We ran PBEsol on tetragonal Sc2Pd9Ga (space group P4/mmm, No. 123) and found that its electronic DOS in a window of about ±0.4 eV centered on the Fermi energy is 0.661 states/eV per atom, its isotropic shear modulus μ (Hill approximation) is 62.93 GPa, its E_Hill is 168.5 GPa, its single-crystal elastic constant C11 is 223.0 GPa, its single-crystal elastic constant C12 is 146.2 GPa and its single-crystal elastic constant C13 is 152.8 GPa.
When ZrSe2 (space group P63/mmc) is calculated with the study of doping limits (r²SCAN, against HSE06's band edges), the p-type doping limit above the VBM is 0.22 eV and the n-type Fermi-level limit below E_C is -0.90 eV.
When Ca3Pt7B2 (space group R-3m) is calculated with PBEsol with the coupling to phonons, with spin-orbit coupling, the γ (with SOC) is 5.89 mJ/(mol K²).
When a substitutional copper impurity at the magnesium site in antifluorite dimagnesium carbide (at the allowed chemical potentials that minimize its formation energy) is calculated with r²SCAN with HSE06 band edges (remark: further charges may be stable), the E_form at the VBM (q = -1) is 2.54 eV.
When the S 2p level in rhombohedral ZnIn4P4S (space group R3m, No. 160) (reference: 2H-TaS2, in space group 194) is calculated with r2SCAN, the core-electron binding energy (CEBE) measured from the VB top is 161.71 eV, the core-level shift (CLS) is 0.90 eV, the initial-state term of the binding energy shift ΔE_B is 0.52 eV and the screening contribution to the core-level shift is 0.38 eV.
When hexagonal RbZnP (space group P-6m2, No. 187) is calculated with r²SCAN+rVV10, the bulk modulus is 42 GPa.
When rhombohedral Ca3Pd2Cu7 (space group R-3m, No. 166) is calculated with r2SCAN, the bulk modulus is 91 GPa.
When monoclinic Ba2Cd2As3 (space group C2/m, No. 12) is calculated with HSE06+SOC, the thermopower S (undoped, T = 600 K) is -61 uV/K and the thermopower S (undoped, T = 900 K) is -34 uV/K.
When barium tungstate-II (600 K) is calculated with r2SCAN, the frequency at 50% cumulative lattice thermal conductivity for 100 nm grains is 45 1/cm and the frequency at 90% cumulative lattice thermal conductivity for 100 nm grains is 392 1/cm.
We ran r2SCAN on orthorhombic La2In2Ge (space group Cmcm, No. 63) and found that its minimum In–Ge interatomic distance is 2.72 angstrom, its smallest indium–indium separation d_min is 2.76 angstrom, its minimum La–Ge interatomic distance is 3.17 angstrom and its minimum La–In interatomic distance is 3.34 angstrom.
When trigonal In2AlN3 (space group P-3m1, No. 164) is calculated with HISS, the calculated band gap E_g is 3.1 eV.
When hexagonal Nb2Cr3N5 (space group P-6m2, No. 187) is calculated with PET-OMat-S (machine-learned potential), the frequency of the lowest Γ-point optical mode (negative values denote imaginary frequencies) is 88.37 1/cm.
When tetragonal BaAuIn2Ga (space group I4mm, No. 107) is calculated with r2SCAN, the elastic shear modulus is 30.1 GPa, the Young's modulus E is 76.7 GPa, the Poisson's ratio (μ) is 0.27, the theoretical density is 8.15 g/cc, the bulk modulus under hydrostatic loading is 55.9 GPa and the universal anisotropy index A^U is 0.31.
We ran Boltzmann equation in the hybrid HSE06, with Au's mass set to 20 on hexagonal Ba5Au(PO4)3 (space group P63/m, No. 176) (temperature: 300, mass of: Au, mass: 20.0) and found that its ⟨κ_l⟩ (300 K, BTE, HSE06, one element assigned a different mass) is 0.79 W/mK, its largest principal value of the HSE06 BTE lattice thermal conductivity tensor at 300 K after mass substitution on one element is 0.88 W/mK, its smallest eigenvalue of κ_lat (HSE06, phonon BTE, T = 300 K, one element's mass altered) is 0.75 W/mK, its lattice thermal conductivity anisotropy ratio κ_max/κ_min at 300 K (BTE, HSE06, one element's mass changed) is 1.16, its mean lattice thermal conductivity κ_l at 300 K from HSE06 Boltzmann transport, with all elements monoisotopic and one assigned a different mass is 0.80 W/mK and its HSE06-BTE average phonon linewidth normalized by frequency at 300 K with mass substitution on one element is 7.28 %.
When Ni2Ru (space group C2/m) is calculated with r2SCAN, the bulk modulus is 245 GPa.
We ran r2SCAN on YVO4 (space group I41/amd) and found that its frequency of the lowest Γ-point optical mode (negative values denote imaginary frequencies) is 92.42 1/cm, its average κ_L at 300 K is 9.417 W/mK, its in-plane (⊥ c) lattice thermal conductivity at 300 K is 8.258 W/mK, its lattice contribution to the c-axis thermal conductivity at 300 K is 11.73 W/mK and its average κ_L at 300 K (isotopically pure) is 9.428 W/mK. In the lab, it shows a thermal conductivity of 9.6 W/(m K) (zircon, single crystal, along a, 300 K, undoped), a thermal conductivity of 8.9 W/(m K) (in the basal plane, 295 K, quasi-one-dimensional flash method) and a thermal conductivity of 9.5 W/(m K) (single crystal, along c, undoped, approximate literature average).
When trigonal K2Pt(PO4)2 (space group P-3, No. 147) is calculated with r2SCAN, the average volume per atom is 14 A^3/atom.
When TiCu6Al (space group Pmm2) is calculated with EAM (force field) (remark: doubtful: it relaxed to a cell whose proportions differ from the given one's by over 8%), the isotropic shear modulus μ (Hill approximation) is 27.60 GPa, the E_Hill is 75.08 GPa, the Voigt-Reuss-Hill Poisson ratio ν_VRH is 0.360, the longitudinal sound velocity v_l (polycrystalline) is 4.232 km/s, the transverse elastic wave velocity in the polycrystal is 1.978 km/s and the Debye characteristic temperature from elastic data is 279.0 K.
When Fr4Au4SeS3 (space group Imm2) is calculated with PBEsol, the electron band mass is 0.35 mₑ.
When monoclinic TiTeSe4 (space group C2/m, No. 12) is calculated with r²SCAN+rVV10, the 46 component of the elastic stiffness tensor in Voigt notation is -10.8 GPa.
We ran HSE06+SOC on p-type carriers in triclinic tellurium dioxide (TeO2) (space group P-1, No. 2) and found that its S at carrier concentration 1e+18 cm⁻³ and T = 600 K is 770 uV/K, its S at carrier concentration 1e+19 cm⁻³ and T = 600 K is 572 uV/K, its S at carrier concentration 1e+20 cm⁻³ and T = 600 K is 373 uV/K and its S at carrier concentration 1e+21 cm⁻³ and T = 600 K is 172 uV/K.
When trigonal phosphorus oxynitride (PON) (space group P32, No. 145) is calculated with r2SCAN, the minimum P–N interatomic distance is 1.56 angstrom and the minimum P–O interatomic distance is 1.58 angstrom.
We ran r²SCAN+rVV10 on I41md NbP(001) on F-43m AlSb(110) and found that its shortest interatomic distance across the interface is 2.61 angstrom.
When full-Heusler TaFe2Al (space group Fm-3m) (+2.4% biaxial strain in the (110) plane) is calculated with r2SCAN, the calculated lowest direct bandgap is 0.549 eV.